Simulation summary

r²SCAN+rVV10 gives C4H16Br3CeO4 (P-1) an E above hull of 118 meV atom⁻¹, a cohesive energy of 3.92 eV per atom and a crystallographic density D_x of 2.55 g cm⁻³.

DFT (r2SCAN) gives ScV₆Sn₆ (P6/mmm) a G of 86.1 GPa, a tensile modulus of 211 GPa, a Poisson coefficient of 0.23, a crystallographic density D_x of 7.50 g cm⁻³, a bulk modulus −V(∂P/∂V) of 128 GPa and a universal anisotropy index (5G_V/G_R + K_V/K_R − 6) of 0.06.

r²SCAN+rVV10 predicts that MgGeF₆·6H₂O (P2₁/c) has a theoretical direct band gap of 5.80 eV.

hybrid DFT (HSE06) predicts that CsHgAuSe₂ (Cmme) has a theoretical direct band gap of 2.32 eV, a theoretical band gap including spin-orbit coupling of 2.00 eV and a theoretical minimum direct band gap with spin-orbit coupling of 2.27 eV.

DFT (LDA) predicts that Ca₂MgO₃ (P3̄m1) has a lowest optical phonon frequency at Γ (imaginary shown as negative) of 172.1 cm^-1, a mean high-frequency relative permittivity of 3.751, a zero-frequency electronic refractive index (directional average) of 1.937 and an optical birefringence (extraordinary minus ordinary) of -0.004.

hybrid DFT (HSE06) predicts that CsKMnBr₄ (P2₁/m) has a maximum magnitude of the atomic-sphere moment μ(Mn) of 4.39 μ_B.

DFT (PBEsol) predicts that hP12-WB₂ has a theoretical E_gap of 0.0 eV. In experiments on it, the band gap is 0 eV (metallic, no gap).

r²SCAN with spin–orbit coupling gives CsPdHCl₆ (P1̄) an energy separation of the spin-split valence bands of 0.00 meV, a spin-splitting parameter α of the valence band of 0.00 eV Å, a SOC-induced conduction-band spin splitting of 0.00 meV and a spin-splitting strength α in the conduction band of 0.00 eV Å.